Calculated properties

Crystal	Symmetry	System	Method	Remark	Result	measured
sodium scandium plutonium oxide (Na2ScPuO6)	R-3	-	r2SCAN+U	-	quadrupole coupling size (Sc) 3.09 MHz; highest NQR line (Sc) 0.661 MHz; field gradient Vzz (O) 5.02 ×10²¹ V/m²; field gradient's asymmetry (O) 0.11; quadrupole coupling size (O) 3.11 MHz; highest NQR line (O) 0.930 MHz	-
ε-TaN	P-62m	-	r²SCAN	-	bulk modulus 327 GPa	bulk modulus 288 GPa (powder, synchrotron X-ray diffraction in a diamond anvil cell)
CaPd2AsP3	Imm2	(001) biaxial strain, ε_∥ = +2.4%, ε_⊥ = 0	PET-OMat-S (machine-learned potential)	-	lowest optical phonon at the zone centre (negative if imaginary) 50.22 cm⁻¹	-
intermetallic Ti7In4	R-3m	-0.5% [0001] uniaxial strain	MACE-MPA-0 (machine-learned potential)	-	volume 19.2 Å³/atom	-
intermetallic Nb2Pt	I4/mcm	fixed Nb2Co cell	GGA-PBEsol	-	resistivity at 300 K 51.7 μΩ cm	-
Tl3La2PmS6	C2/m	-	r2SCAN+rVV10 shifted to the HSE06 gap	4f levels left out	theoretical onset above band gap 0.83 eV; onset of direct absorption at 10 per μm 3.91 eV; direct absorption at 589 nm 0.00 per μm; efficiency of an ideal solar cell 0.5 μm thick by direct absorption 1.8 %	-
intermetallic LaAu2Ga2	I4/mmm	-	r²SCAN	-	formation energy -0.73 eV/atom	-
Mn3IBr7	Cm	-	r2SCAN+U+rVV10	-	resistivity times mean free path along worst axis 192 ×10⁻¹⁶ Ω m²; spin polarisation of current 100 %	-